ceria (CeO2) (Fm-3m): theory against experiment

### Shear modulus
| source | value | notes |
|---|---|---|
| lab | 82.7 GPa | cubic fluorite, ceramic, ultrasonic shear sound speed and XRD density |
| r2SCAN+rVV10 | 81.1 GPa | calculated |
| GGA-PBEsol | 80.23 GPa | calculated |
| LDA | 87.27 GPa | calculated |
| r2SCAN+U | 78 GPa | calculated |
| r²SCAN | 78 GPa | calculated |
| PBE0 | 82.8 GPa | calculated |
| LAK | 68 GPa | calculated |
| HSE06 | 82.7 GPa | calculated |
| r2SCANh | 81.5 GPa | calculated |
| PBE+D3 | 74.7 GPa | calculated |
| SCAN | 75 GPa | calculated |
| r2SCAN0 | 87.8 GPa | calculated |
| GGA-PBE | 65.92 GPa | calculated |
| vdW-DF2 | 63.3 GPa | calculated |

### C44
| source | value | notes |
|---|---|---|
| lab | 60 GPa | fluorite, single crystal, 298 K |
| rVV10+U | 53.07 GPa | calculated |
| r2SCANh | 56.3 GPa | calculated |
| vdW-DF-cx+U | 61.89 GPa | calculated |
| GGA-PBE | 44.79 GPa | calculated |
| GGA-PBEsol | 59.31 GPa | calculated |
| vdW-DF3-opt2 | 57.4 GPa | calculated |
| HSEsol | 64 GPa | calculated |
| HSE06 | 55.7 GPa | calculated |
| r²SCAN | 55.19 GPa | calculated |
| revPBE | 42.5 GPa | calculated |
| BEEF-vdW | 42.2 GPa | calculated |
| LDA | 67.71 GPa | calculated |
| PBE0 | 55.7 GPa | calculated |
| B3LYP | 49.5 GPa | calculated |

### Bulk modulus
| source | value | notes |
|---|---|---|
| lab | 204 GPa | fluorite, 300 K |
| lab | 195 GPa | cubic fluorite, single crystal, high-pressure single-crystal XRD |
| r2SCAN+rVV10 | 196.9 GPa | calculated |
| LDA | 206 GPa | calculated |
| r2SCAN+U | 192 GPa | calculated |
| r2SCAN+D3 | 195 GPa | calculated |
| MS2 | 193 GPa | calculated |
| HSEsol | 221 GPa | calculated |
| GGA-PBEsol | 192.6 GPa | calculated |
| vdW-DF2 | 154 GPa | calculated |
| GGA-PBE | 171.9 GPa | calculated |
| HSE06 | 208 GPa | calculated |
| rVV10 | 173 GPa | calculated |
| PBE0 | 209 GPa | calculated |
| SCAN | 191 GPa | calculated |
| optB86b-vdW | 183 GPa | calculated |

### Transverse speed of sound
| source | value | notes |
|---|---|---|
| lab | 3.39 km/s | cubic fluorite, ceramic, ultrasonic time of flight in Paris-Edinburgh press |
| rev-vdW-DF2 | 3.055 km/s | calculated |
| r²SCAN | 3.316 km/s | calculated |
| GGA-PBEsol | 3.329 km/s | calculated |
| HSE06 | 3.376 km/s | calculated |
| SevenNet-l3i5 (machine-learned potential) | 3.08 km/s | calculated |
| LDA | 3.434 km/s | calculated |
| r2SCAN, from the elastic constants | 3.32 km/s | calculated |
| PET-OMat-S (machine-learned potential) | 3.181 km/s | calculated |
| GGA-PBE | 3.078 km/s | calculated |
| vdW-DF-cx+U | 3.407 km/s | calculated |
| rVV10+U | 3.298 km/s | calculated |
| r2SCAN+rVV10 | 3.363 km/s | calculated |

### Lattice thermal conductivity at 300 K
| source | value | notes |
|---|---|---|
| lab | 12 W/(m K) | thermal conductivity, fluorite |
| lab | 11.5 W/(m K) | thermal conductivity, ceramic, 310.9 K, bulk density 6.20 g/cm3 |
| lab | 10.8 W/(m K) | thermal conductivity, 300 K |
| Boltzmann equation in r2SCAN | 13.95 W/(m K) | calculated |
| PET-OMat-S+D3(BJ) (machine-learned potential) | 14.48 W/(m K) | calculated |
| r²SCAN | 14.23 W/(m K) | calculated |
| Boltzmann equation in the hybrid HSE06, by the Boltzmann equation in HSE06 | 13.36 W/(m K) | calculated |
| Boltzmann equation in the hybrid HSE06 | 13.4 W/(m K) | calculated |
| GGA-PBEsol | 15.45 W/(m K) | calculated |
| Boltzmann equation in r2SCAN+U | 13.9 W/(m K) | calculated |
| PET-OMat-S (machine-learned potential) | 11.64 W/(m K) | calculated |
| Boltzmann equation in PBEsol | 15.24 W/(m K) | calculated |
| Slack's formula on r2SCAN's elastic constants | 17.67 W/(m K) | calculated |

### Heat capacity at 300 K
| source | value | notes |
|---|---|---|
| lab | 61.5 J/(mol K) | heat capacity, 298 K |
| lab | 61.63 J/(mol K) | heat capacity |
| lab | 61.56 J/(mol K) | heat capacity, 298.15 K |
| r2SCAN, quasi-harmonic to first order, at constant pressure, with the electrons' part, if any | 63.6 J/(K mol CeO2) | calculated |
| r²SCAN | 63.6 J/(K mol CeO2) | calculated |

### Thermal expansion at 300 K
| source | value | notes |
|---|---|---|
| lab | 10.6 10⁻⁶/K | cubic |
| r2SCAN, quasi-harmonic to first order | 10.6 10⁻⁶/K | calculated |
| r²SCAN | 10.7 10⁻⁶/K | calculated |

### LO phonon
| source | value | notes |
|---|---|---|
| lab | 597 cm⁻¹ | F1u mode |
| GGA-PBE | 509 cm⁻¹ | calculated |
| r²SCAN | 541 cm⁻¹ | calculated |
| r2SCANh | 570 cm⁻¹ | calculated |
| PBE0 | 589 cm⁻¹ | calculated |
| HSEsol | 599 cm⁻¹ | calculated |
| HSE06 | 587 cm⁻¹ | calculated |
| PBE+D3 | 522 cm⁻¹ | calculated |
| revPBE+D3 | 522 cm⁻¹ | calculated |
| r2SCAN+rVV10 | 550 cm⁻¹ | calculated |
| LDA | 545 cm⁻¹ | calculated |
| GGA-PBEsol | 531 cm⁻¹ | calculated |
| r2SCAN0 | 605 cm⁻¹ | calculated |
| r2SCAN+D4 | 546 cm⁻¹ | calculated |
| r2SCAN+D3 | 548 cm⁻¹ | calculated |

### Highest zone-center phonon (calculated without LO-TO splitting)
| source | value | notes |
|---|---|---|
| lab | 462 cm⁻¹ | cubic fluorite, powder, Raman spectroscopy |
| RPBE | 404 cm⁻¹ | calculated |
| rVV10 | 422 cm⁻¹ | calculated |
| GGA-PBEsol | 435.1 cm⁻¹ | calculated |
| vdW-DF-cx | 434 cm⁻¹ | calculated |
| LDA+U | 460.1 cm⁻¹ | calculated |
| r²SCAN | 434.8 cm⁻¹ | calculated |
| GGA-PBE | 417 cm⁻¹ | calculated |
| PBE0 | 451 cm⁻¹ | calculated |
| PET-OMat, harmonic, on a structure that the potential relaxed and DFT didn't | 417 cm⁻¹ | calculated |
| HSE06 | 451 cm⁻¹ | calculated |
| BEEF-vdW | 406 cm⁻¹ | calculated |
| SevenNet-0 (machine-learned potential) | 409.6 cm⁻¹ | calculated |
| r2SCAN+D4 | 439 cm⁻¹ | calculated |
| LDA | 445.6 cm⁻¹ | calculated |

### Electronic dielectric constant
| source | value | notes |
|---|---|---|
| lab | 5.31 | single crystal, transmissivity and reflectivity |
| LDA | 7.72 | calculated |
| RPBE | 7.97 | calculated |
| HSEsol | 5.71 | calculated |
| r²SCAN | 6.93 | calculated |
| B3LYP | 5.93 | calculated |
| r2SCAN with independent particles and HSE06's gap, on the r2SCAN structure | 5.74 | calculated |
| r2SCAN0 | 5.34 | calculated |
| r2SCAN+D3(BJ) | 6.908 | calculated |
| HSE06+D3 | 5.68 | calculated |
| HSE06 | 5.69 | calculated |
| revPBE+D3 | 7.77 | calculated |
| GGA-PBE | 7.957 | calculated |
| GGA-PBEsol | 7.819 | calculated |
| PBE0 | 5.65 | calculated |